Simulation summary

HSE06 predicts that RbAgHgSe$_{2}$ [I-4m2] (in the unit cell of RbAgHgTe$_{2}$) has a mean nearest-neighbour distance of 3.041 Å and an average nearest-neighbor distance at the 4-coordinate Se site of 2.803 Å.
r2SCAN+U gives CaGeVO$_{5}$ [C2/c] (remark: elastically unstable) a C$_{44}$ of 15.2 GPa, a C$_{55}$ of 93.3 GPa, a C$_{66}$ of 39.5 GPa, a C$_{15}$ of 42.6 GPa, a C$_{25}$ of 6.4 GPa and a C$_{35}$ of -18.7 GPa.
r2SCAN predicts that Sc$_{2}$AgAl [P4/mmm] has a volume-normalized absorption cross section of a small nanosphere in water (400–700 nm) of 21 μm²/μm³ and a volume-normalized absorption cross section of a small nanosphere in water (700–1350 nm) of 5.1 μm²/μm³.
PBEsol predicts that a neutral F vacancy defect (Vac$_\text{F}$) (site 3 of 3) in CuZnF$_{5}$ [C2/c] (28-atom supercell, referenced to the pure elements) (remark: not the ground state) has a formation energy of 1.40 eV.
r2SCAN+rVV10 predicts that La7BBr12 [R-3] has a total magnetic moment per atom of 0.00 Bohr magnetons per atom.
LC-ωPBE predicts that ordered In$_{0.75}$Ga$_{0.25}$As [P-4m2] ((110)-plane biaxial strain: -0.75%) has a calculated bandgap of 5.07 eV. In the lab, unstrained In0.75Ga0.25As (alloy, F-43m) shows a band gap of 0.57 eV (13 K, photoluminescence).
r2SCAN, harmonic gives Sc3PtZn2 [P-3m1] (element: Pt) a single-axis r.m.s. atomic displacement √⟨u²⟩ of Pt at T = 298 K (r2SCAN meta-GGA) of 0.109 Å.
r2SCAN predicts that ordered Zr$_{0.25}$Ti$_{0.75}$Sb [R3] has a C$_{11}$ of 178 GPa, a C$_{12}$ of 68.5 GPa, a C$_{13}$ of 78.4 GPa, a C$_{33}$ of 178 GPa, a C$_{44}$ of 67.5 GPa and a C$_{14}$ of 10.5 GPa.
r2SCAN+rVV10 gives C$_{16}$H$_{10}$F$_{4}$O$_{2}$S$_{2}$ [C2/c] a size of the S NMR quadrupolar coupling C$_{Q}$ of 26.0 MHz and a highest zero-field quadrupole resonance frequency of the S nuclei of 13.5 MHz.
r2SCAN+rVV10 predicts that amorphous 44.2SnO$_{2}$·39.5ZnO·16.3Ga$_{2}$O$_{3}$ (remark: a learned potential made the glass) has a c$_{v}$ (harmonic, 500 K) of 0.507 J/g·K and a c$_{v}$ (harmonic, 600 K) of 0.523 J/g·K.
r2SCAN predicts that Rh$_{5}$Ir$_{6}$Cu [Immm] has a main component V$_{zz}$ of the EFG tensor at Cu of 1.01 ×10²¹ V/m², a η$_{Q}$(Cu) of 0.24, a size of the Cu NMR quadrupolar coupling C$_{Q}$ of 5.37 MHz and a highest zero-field quadrupole resonance frequency of the Cu nuclei of 2.71 MHz.
HSE06 + SOC predicts that conduction-band electrons in SrAs [P-62m] has a Seebeck coefficient at 300 K and a carrier concentration of 1e+18 cm⁻³ of -384 μV/K, a Seebeck coefficient at 300 K and a carrier concentration of 1e+19 cm⁻³ of -198 μV/K, a Seebeck coefficient at 300 K and a carrier concentration of 1e+20 cm⁻³ of -73 μV/K and a Seebeck coefficient at 300 K and a carrier concentration of 1e+21 cm⁻³ of -34 μV/K.
optB88-vdW predicts that a sheet of InRhF6 [C2/m] (3 layers) has an average electron effective mass of 2.89 m₀.
HSE06 gives Fr2NaRh3F12 [R-3m] a calculated bandgap of 3.33 eV.
HSE06 predicts that MgMoN2 [R-3m] (remark: without LO-TO splitting) has a highest optical phonon frequency at Γ of 714 cm-1.
r2SCAN+rVV10 predicts that Au$_{2}$Bi$_{2}$Sb [R-3m] has a ρλ figure of merit along the worst transport axis of 9.06 ×10⁻¹⁶ Ω m².